Simulation summary

Sr3TiNb4O15 (Pc) / HSE06 hybrid DFT / theoretical least direct gap 4.10 eV / theoretical band gap with spin-orbit coupling 3.61 eV
LiMnAs (P4/nmm) / HSE06 hybrid DFT / theoretical least direct gap 1.94 eV
olivine magnesium orthosilicate, on the r2SCAN structure / evGW0 / theoretical least direct gap 8.74 eV; vs measured: band gap = 8.7 eV (forsterite, 300 K, normal-incidence specular reflectance)
CsRbVSe3 (C2/m) / HSE06 hybrid DFT / theoretical least direct gap 2.30 eV
ordered Ba0.5Sr2.5As2 (C2/m) / HSE06 hybrid DFT / theoretical least direct gap 0.61 eV / theoretical band gap with spin-orbit coupling 0.50 eV
SrCa2US6 (R3) / HSE06 hybrid DFT / theoretical least direct gap 2.50 eV / theoretical band gap with spin-orbit coupling 2.22 eV / theoretical least direct gap with spin-orbit coupling 2.26 eV
In2GeTe4 (I-42m) / HSE06 hybrid DFT / theoretical least direct gap 1.39 eV / theoretical band gap with spin-orbit coupling 0.28 eV / theoretical least direct gap with spin-orbit coupling 1.21 eV
CmSbO4 (P2_1/c) / HSE06 hybrid DFT / theoretical least direct gap 3.24 eV / theoretical band gap with spin-orbit coupling 2.82 eV
Ba2UMoO6 (Fm-3m) / r²SCAN+U / theoretical least direct gap 2.25 eV / theoretical band gap with spin-orbit coupling 1.89 eV
cubic barium zirconate (Pm-3m) / HSE06 hybrid DFT / theoretical least direct gap 4.97 eV / theoretical band gap with spin-orbit coupling 4.66 eV; vs measured: smallest direct gap = 5.3 eV (cubic perovskite, Gamma-Gamma), band gap = 5.1 eV (powder, UV-vis diffuse reflectance)
Li2W(PO4)2 (P2_1/c) / HSE06 hybrid DFT / theoretical least direct gap 2.00 eV
ordered Mg0.4Zn0.6Se0.2S0.8 (I-4m2) / HSE06 hybrid DFT / theoretical least direct gap 3.58 eV / theoretical band gap with spin-orbit coupling 3.51 eV
Y4Zr3O12 (P-1) / HSE06 hybrid DFT / theoretical least direct gap 6.01 eV / density 5.45 g/cm³ / energy above competing phases -14 meV/atom
TlBr3 (R-3) / HSE06 hybrid DFT / theoretical least direct gap 2.53 eV / theoretical band gap with spin-orbit coupling 2.28 eV / theoretical least direct gap with spin-orbit coupling 2.39 eV
VOCl3 (Pnma) / HSE06 hybrid DFT / theoretical least direct gap 3.88 eV / theoretical band gap with spin-orbit coupling 3.87 eV
LiFeO2 (Fd-3m) / r²SCANh / theoretical least direct gap 2.49 eV / density 4.37 g/cm³ / energy above competing phases 29 meV/atom; vs measured: LiFeO2 (cubic, Fm-3m): density = 4.368 g/cm³ (single crystal)